[HSE06+SOC] NaIn (Fd-3m), electrons: maximum power factor divided by relaxation time at 300 K = 8.3 ×10¹⁰ W/(m K² s), maximum power factor divided by relaxation time at 600 K = 31 ×10¹⁰ W/(m K² s), maximum power factor divided by relaxation time at 900 K = 62 ×10¹⁰ W/(m K² s)
[DFT-r2SCAN] Au₂Al (Pnma): average QTAIM atomic volume of Au = 21.5 Å^3, average QTAIM atomic volume of Al = 6.4 Å^3
[DFT-HSE06] CsDy₂Cl₇ (Pnma) (remark: 4f levels left out): calculated band-gap energy = 5.85 eV
[r²SCAN+rVV10+SOC] LuInSe2 (R3m): volume per atom = 26.9 Å³ per atom
[DFT-r2SCAN] RuIrF6 (P312) (remark: without LO-TO splitting): highest-frequency Γ mode without LO–TO splitting = 557 cm-1
[r²SCAN+U] MgMn2O4 (I41/amd), neutral Mg vacancy, Mg-rich: change in total magnetic moment = 2 μ_B
[DFT-r2SCAN] Na₂ZnS₂ (Ibam): rms atomic displacement of sodium per Cartesian direction at 298 K = 0.162 Å, rms atomic displacement of zinc per Cartesian direction at 298 K = 0.120 Å, rms atomic displacement of sulfur per Cartesian direction at 298 K = 0.122 Å
[DFT-PBEsol] Ga2Al3P3As2 (R3m), +1% biaxial strain in the (0001) plane (remark: doubtful): ⟨ε_∞⟩ = 10.04, direction-averaged n(0) = 3.168
[SevenNet-0 (machine-learned potential)] TcCuF6 (R-3), -1.5% biaxial strain in the (0001) plane: total energy per atom referenced to zero strain = 0.358 meV per atom, average in-plane stress (σ_xx + σ_yy)/2 (tensile > 0) = -0.230 GPa
[SevenNet-l3i5+D3(BJ) (machine-learned potential)] Sn4TiS4Se6 (P3m1), +0.75% biaxial strain in the (0001) plane: lowest optical-branch frequency at the BZ center (negative for an imaginary mode) = 13.95 cm-1
[r²SCAN+rVV10] Sr₂CdAs₂ (Cmc2₁): ΔE_f = -1.15 eV per atom
[r²SCAN+rVV10] film of F4̄3m ZnSe (110) on F4̄3m AlP (110): work of separation (WoS) = 1.72 J m⁻², minimum distance across the interface d_min = 2.31 Å, interface dipole (ID) = -0.0925 eV
[r²SCAN+U] Ba₁₀MgMn₆O₂₄F₂ (P1): Ba 5p electron count per atom (filled states) = 5.9, occupied Ba 5p band center relative to the valence band maximum = -11.75 eV, Mn 3d electron count per atom (filled states) = 4.8, occupied Mn 3d band center relative to the valence band maximum = -4.59 eV, O 2p electron count per atom (filled states) = 5.1, occupied O 2p band center relative to the valence band maximum = -3.30 eV
[DFT-r2SCAN] NiHg₄ (Im3̄m): volume per atom = 22.4 Å³ per atom
[r²SCAN+SOC] Ca₂Sb₂O₂Se₃ (C2/m), hole carriers (remark: The undoped crystal's own electrons and holes change the coefficient by 10 μV/K or more up to 10¹⁸ per cm³ at 600 K and up to 10¹⁹ at 900 K, and the second set's often at heavier doping and lower temperature too. Those values hang on the gap, and on giving electrons and holes the same relaxation time. r2SCAN usually makes a gap too narrow. HSE06 gives these bands a gap of 0.63 eV): maximum power factor divided by relaxation time at 300 K = 5.6 ×10¹⁰ W/(m K² s), maximum power factor divided by relaxation time at 600 K = 19 ×10¹⁰ W/(m K² s), maximum power factor divided by relaxation time at 900 K = 37 ×10¹⁰ W/(m K² s)
[DFT-r2SCAN] SrPtIn (Pnma), (001) facet, outermost layer Sr, subsurface Pt: workfunction = 2.61 eV
[DFT-r2SCAN] Sc₆WO₁₂ (R3̄): constant-volume temperature coefficient of the bandgap at 300 K = -0.71 meV/K, band gap ZPR at fixed lattice parameters = -773 meV, explicit electron-phonon contribution to the E_g shift at 300 K (zero-point plus thermal) = -885 meV
[DFT-r2SCAN] LiYbW₂O₈ (P2/c): elastic modulus c11 = 208 GPa, elastic modulus c12 = 66.2 GPa, elastic modulus c13 = 80.8 GPa, elastic modulus c22 = 124 GPa, elastic modulus c23 = 65.9 GPa, elastic modulus c33 = 189 GPa
[DFT-r2SCAN] VFe₂Zn (P4/mmm): slope of ln(magnetic moment) vs. ln(volume) = 1.45, B = 131 GPa
[DFT-PBEsol] hcp cobalt metal (P6₃/mmc): volume per atom = 10.3 Å³ per atom; vs experiment: volume 11.08 Å³/atom (diffraction)
[DFT-r2SCAN] NdTeF (P4/nmm): mean Bader charge on neodymium atoms = 1.98 e, mean Bader charge on tellurium atoms = -1.11 e, mean Bader charge on fluorine atoms = -0.87 e
[DFT-r2SCAN] Zr₂Ni₆Rh (C2/m): Zr 4d electron count per atom (filled states) = 3.1, mean energy of the filled zirconium 4d states measured from the Fermi level = -2.69 eV, Ni 3d electron count per atom (filled states) = 8.8, mean energy of the filled nickel 3d states measured from the Fermi level = -1.93 eV, Rh 4d electron count per atom (filled states) = 8.4, mean energy of the filled rhodium 4d states measured from the Fermi level = -3.33 eV
[r²SCAN+rVV10] C₁₂H₉FOS₂ (P2₁): S 3p electron count per atom (filled states) = 3.7, occupied S 3p band center relative to the valence band maximum = -3.47 eV, F 2p electron count per atom (filled states) = 5.2, occupied F 2p band center relative to the valence band maximum = -6.39 eV
[DFT-r2SCAN] Er₃CuSiS₇ (P6₃), (101̄0) facet, outermost layer S, subsurface S and Er (remark: 4f levels left out): calculated surface band gap = 2.18 eV
[DFT-r2SCAN] Sc₆Cu₇Zn₁₆ (Fm3̄m): unscreened intraband plasma energy = 2.48 eV, ħω of the lowest plasmon = 13.10 eV, −ε_1/ε_2 at 633 nm = 0.42, solar absorptance α_s (opaque) = 34 %, visible light transmittance of a 10 nm film = 30 %, absorptive part ε_2 of the interband dielectric function averaged from 800 to 2500 nm = 64
[DFT-r2SCAN] LaYCu₂Ge₂ (P3̄m1): compression modulus = 90 GPa
[HSE06+SOC] interface of GaAs₁₋ₓSbₓ (x = 0.875) with InP, strained to InP (001): conduction band offset (InP relative to GaAs₀.₁₂₅Sb₀.₈₇₅) = -0.453 eV, valence band offset (GaAs₀.₁₂₅Sb₀.₈₇₅ relative to InP) = 1.178 eV, calculated E_g(GaAs₀.₁₂₅Sb₀.₈₇₅) = 0.659 eV, calculated E_g(InP) = 1.384 eV
[HSEsol] GdScO3 (Pnma) (remark: in its own antiferromagnetic order): magnetic moment = 0.00 Bohr magnetons per atom
[PET-MAD-S 1.6 (machine-learned potential)] CdZn₂S₂Te (Imm2): ΔE_f = -0.78 eV per atom
[DFT-r2SCAN] ThAg₂P₂ (P3̄m1): shear modulus = 45 GPa, Young's modulus = 117 GPa
[r²SCAN+U] FeGeSbO₆ (P3̄1c): magnetic moment = 0.00 Bohr magnetons per atom
[DFT-r2SCAN] Sc₃HfAl₈ (R3m): volume per atom = 17.7 Å³ per atom